When Pb3Sn2S2Se3 (R3m) is calculated with LDA (remark: without LO-TO splitting), the highest zone-center phonon frequency is 224 cm⁻¹.
When Al2InAs2Sb (P3m1, no. 156) is calculated with r²SCAN (remark: without LO-TO splitting), the highest zone-center phonon frequency is 364 cm⁻¹.
We ran PBEsol on BiAg6Au2 (Immm, no. 71) (remark: without LO-TO splitting) and found that its highest zone-center phonon frequency is 166 cm⁻¹.
When CuCo5Ni2 (Cmmm, no. 65) is calculated with PET-OMat-S (machine-learned potential) (remark: without LO-TO splitting), the highest zone-center phonon frequency is 283 cm⁻¹.
We ran r²SCAN on Nb2TaO6 (P42/mnm, no. 136) (remark: has imaginary modes; without LO-TO splitting) and found that its highest zone-center phonon frequency is 841 cm⁻¹.
When ZnPbSrSb2 (Cmc21, no. 36) is calculated with PET-MAD-S 1.6 (machine-learned potential) (remark: without LO-TO splitting), the highest zone-center phonon frequency is 146 cm⁻¹.
When TiNbSi4 (F222) is calculated with PET-OMat-S (machine-learned potential) (remark: without LO-TO splitting), the highest zone-center phonon frequency is 415 cm⁻¹.
We ran LDA on AlIn2N2Sb (P3m1, no. 156) (remark: without LO-TO splitting) and found that its highest zone-center phonon frequency is 588 cm⁻¹.
When Zn3HgS4 (Cm, no. 8) (at 0.5 GPa) is calculated with PBEsol (remark: without LO-TO splitting), the highest zone-center phonon frequency is 334 cm⁻¹.
We ran PBEsol on Cd2AlBiO6 (R3) (on the lattice of Mg2AlBiO6) (remark: without LO-TO splitting) and found that its highest zone-center phonon frequency is 768 cm⁻¹.
In experiments on Nb2O5 (H, P2/m), the highest zone-centre phonon is 995 cm⁻¹ (298 K). We ran r²SCAN on Nb2O5 (C2, no. 5) (remark: has imaginary modes; without LO-TO splitting) and found that its highest zone-center phonon frequency is 759 cm⁻¹.
We ran r²SCAN on In2S2Se (Imm2, no. 44) (remark: without LO-TO splitting) and found that its highest zone-center phonon frequency is 302 cm⁻¹.
We ran r2SCAN+D3(BJ) on ZrSn2Se6 (R-3) (remark: without LO-TO splitting) and found that its highest zone-center phonon frequency is 249 cm⁻¹.
When Ti2Ru2Co2ZnAl (P-4m2) is calculated with PBEsol (remark: without LO-TO splitting), the highest zone-center phonon frequency is 370 cm⁻¹.
When GaAlIn2SbAs3 (Cm, no. 8) is calculated with PBEsol (remark: without LO-TO splitting), the highest zone-center phonon frequency is 328 cm⁻¹.
We ran r²SCAN on MnPaH6 (R-3m, no. 166) (remark: has imaginary modes; without LO-TO splitting) and found that its highest zone-center phonon frequency is 1926 cm⁻¹.
We ran r²SCAN on GaInAg2SeTe3 (P1, no. 1) (at 2 GPa) (remark: without LO-TO splitting) and found that its highest zone-center phonon frequency is 232 cm⁻¹.
Measurements on unstrained GaN (F-43m) find a highest zone-centre phonon of 552 cm⁻¹. We ran PBEsol on rock-salt GaN (Fm-3m) (-1% uniaxial strain along [001]) (remark: without LO-TO splitting) and found that its highest zone-center phonon frequency is 293 cm⁻¹.
When In4NPAs2 (P-42m, no. 111) is calculated with PBEsol (remark: without LO-TO splitting), the highest zone-center phonon frequency is 416 cm⁻¹.
We ran PBEsol on LaPdAl (P-6m2) (remark: without LO-TO splitting) and found that its highest zone-center phonon frequency is 280 cm⁻¹.
We ran HISS+SOC on ZnAu2Cl4 (I-42m, no. 121) (remark: without LO-TO splitting) and found that its highest zone-center phonon frequency is 286 cm⁻¹.
When Zn2AgBO4 (I-42m, no. 121) is calculated with r²SCAN (remark: without LO-TO splitting), the highest zone-center phonon frequency is 869 cm⁻¹.
We ran PBEsol on AcOH (R-3m, no. 166) (remark: without LO-TO splitting) and found that its highest zone-center phonon frequency is 872 cm⁻¹.
We ran MACE-MPA-0 (machine-learned potential) on Cd2AsN3 (Cmc21, no. 36) (remark: without LO-TO splitting) and found that its highest zone-center phonon frequency is 682 cm⁻¹.